Simulation summary

cubic BAs (F-43m) by r2SCAN → largest Pockels coefficient 0.50 pm/V, largest n3r 14.1 pm/V, largest n3r over the permittivity along the field 1.51 pm/V, refractive index 3.053 [experimental value: refractive index = 3.04 (zincblende, at 908 nm)]
SrPtAs2 (P2/m, monoclinic) by r2SCAN → states at the Fermi level per eV per atom of its element (Sr 4d) 0.095, states at the Fermi level per eV per atom of its element (Pt 5d) 0.051, states at the Fermi level per eV per atom of its element (As 4s) 0.015, states at the Fermi level per eV per atom of its element (As 4p) 0.093
AgCrTe2 (R3m, rhombohedral) by r2SCAN+rVV10 → sizes of spin moments (with spin-orbit coupling, Cr) 3.19 μB
Sr2SnPbSi (Pm, monoclinic) by PBEsol → lowest optical phonon at the zone centre (negative if imaginary) 49.96 cm⁻¹
Fe3Al2Si3 (P-1, triclinic), point defect V_Fe, site 2i at 0.36 0.03 0.23, in the growth that favours it most by r2SCAN with HSE06 band edges → formation energy with Fermi level at valence band top (charge -2) 2.12 eV
FrGaCr2O8 (P-3, trigonal) by r2SCAN+U → energy above hull 0.0 meV/atom, density 4.32 g/cm³, formation energy with spin-orbit coupling -1.889 eV/atom
RbGaH2 (Pnma, orthorhombic) by r2SCAN → bulk modulus 18 GPa
Ta2PdS6 (C2/m, monoclinic), point defect Te_S (site 2 of 3), 1 in 18 by HSE06+D3(BJ) → density of states within about 0.4 eV of the Fermi level 0.047 states/eV per atom
CuMg(SO4)2 (P21/c) by r2SCAN → gap slope with pressure 0.0 meV/GPa, calculated gap slope with log volume 0.00 eV, calculated least direct gap slope with log volume -0.36 eV, log moment slope with log volume -0.02, hydrostatic bulk modulus 57.7 GPa
SnAsSe4 (C2/m, monoclinic) by r2SCAN+rVV10 → states at Fermi level with spin-orbit coupling 0.40 per eV per atom
B2CS (I-42d, tetragonal), point defect N_C by HSE06 → transition level above valence band (+1/0) 2.15 eV, transition level below conduction band (+1/0) 0.07 eV
half-Heusler TiNiSb by optB86b-vdW → net moment 0.00 μB per atom
NaAsP2O7 (P1) by r2SCAN → shear modulus 20 GPa, Young's modulus 53 GPa
Zn3GaAlSe6 (R3), Se vacancy, site 3a at 0 0 0.29 by r2SCAN with HSE06 band edges (remark: further charges may be stable) → transition level above valence band (+2/0) 1.24 eV, transition level below conduction band (+2/0) 1.34 eV, transition level above valence band (0/-2) 2.14 eV, transition level below conduction band (0/-2) 0.44 eV
BaFe(PO4)(OH) (P212121, orthorhombic) by r2SCAN+U → mean Bader charge (Ba) 1.68 e, mean Bader charge (Fe) 1.49 e, mean Bader charge (H) 0.57 e, mean Bader charge (P) 3.86 e, mean Bader charge (O) -1.52 e
Sc5Ta (Amm2, orthorhombic) by r2SCAN → net spin moment (with spin-orbit coupling) 1.35 μB per formula unit
SrIn2Se4 (Fddd), Sr vacancy, site 8b at 0.12 0.12 0.62 by r2SCAN+rVV10 with HSE06 band edges → zero phonon line (electron capture at charge -1) 1.69 eV, relaxation energy (electron capture at charge -1) 0.47 eV, mean phonon energy (electron capture at charge -1) 16 meV, lower bound on the Huang Rhys factor (electron capture at charge -1) 29.3, classical barrier to nonradiative capture (electron capture at charge -1) 0.78 eV, emission peak if radiative (electron capture at charge -1) 1.21 eV
La4Ag2ZnAl (R-3m, rhombohedral) by r2SCAN → mean Bader basin volume (La) 25.5 Å³, mean Bader basin volume (Ag) 29.6 Å³, mean Bader basin volume (Zn) 28.5 Å³, mean Bader basin volume (Al) 31.5 Å³
NdYGa4Sb2 (P4/mmm, tetragonal), 1 + 1 superlattice by PBEsol (remark: doubtful: the cells may be in different spin or electronic states, so their differences needn't come from the stated change) → volume 21.3 Å³ per atom
MgWO4 (P-1, triclinic) by r2SCAN+U (remark: without LO-TO splitting) → top optical phonon 969 cm⁻¹ [experimental value: MgWO4 (wolframite, P2/c): highest zone-centre phonon = 916.8 cm⁻¹ (single crystal, Raman scattering)]
Ti2Ir2BiAs (Pm, monoclinic), point defect V_As, site 1b at 0.62 0.5 0.39 by r2SCAN with HSE06 band edges (remark: further charges may be stable) → transition level above valence band (-2/-3) 0.95 eV, transition level below conduction band (-2/-3) 0.30 eV
MnCl3 (C2/c, monoclinic) by r2SCAN+U+rVV10 → energy above hull 0.0 meV/atom, density 2.89 g/cm³
TaTe2(20-1)/LiBr(100) by r2SCAN+rVV10 → shortest distance across 3.70 Å, interface dipole 0.0836 eV
cubic perovskite BaSiO3 (Pm-3m, cubic) by SevenNet-l3i5+D3(BJ) (machine-learned potential) → longitudinal speed of sound in a polycrystal 7.374 km/s, transverse speed of sound in a polycrystal 4.110 km/s, elastic Debye temperature 610.8 K
CoNi2PdN (P4/mmm, tetragonal) by r2SCAN → site moments (Co) 1.83 μB, site moments (Ni) 0.56 μB, site moments (Pd) 0.24 μB, site moments (N) 0.10 μB
wurtzite-derived Zn3MoN4, single Mo ↔ Zn site swap, charge: 0 by r2SCAN → energy to exchange two nearby atoms 4.08 eV
C8H24Cl2N4 (P21/c, monoclinic) by HSE06 → calculated band gap 6.77 eV
Na3AgBr3I (Cm) by r2SCAN+SOC → volume 35.6 Å³ per atom
EuMn7O12 (Im-3, cubic) by r2SCAN+U → magnetisation 1.92 T, spin polarisation at Fermi level 100 %
orthorhombic YF3 (Pnma), F vacancy, site 8d at 0.17 0.56 0.88 by HSE06 (remark: further charges may be stable) → zero phonon line (hole capture at charge 0) 7.44 eV, relaxation energy (hole capture at charge 0) 1.73 eV, mean phonon energy (hole capture at charge 0) 43 meV, lower bound on the Huang Rhys factor (hole capture at charge 0) 40.8, classical barrier to nonradiative capture (hole capture at charge 0) 4.70 eV, emission peak if radiative (hole capture at charge 0) 5.71 eV
Ge(110)/AlAs(110) by r2SCAN+rVV10 with HSE06 band edges → valence offset (film less substrate) 1.30 eV [experimental value: the interface of Ge with AlAs: valence band offset = 0.9 eV (in size, crystalline Ge on AlAs, photoemission)]
Zr3WIn2C2 (P3m1, trigonal) by PBEsol → bulk modulus 147 GPa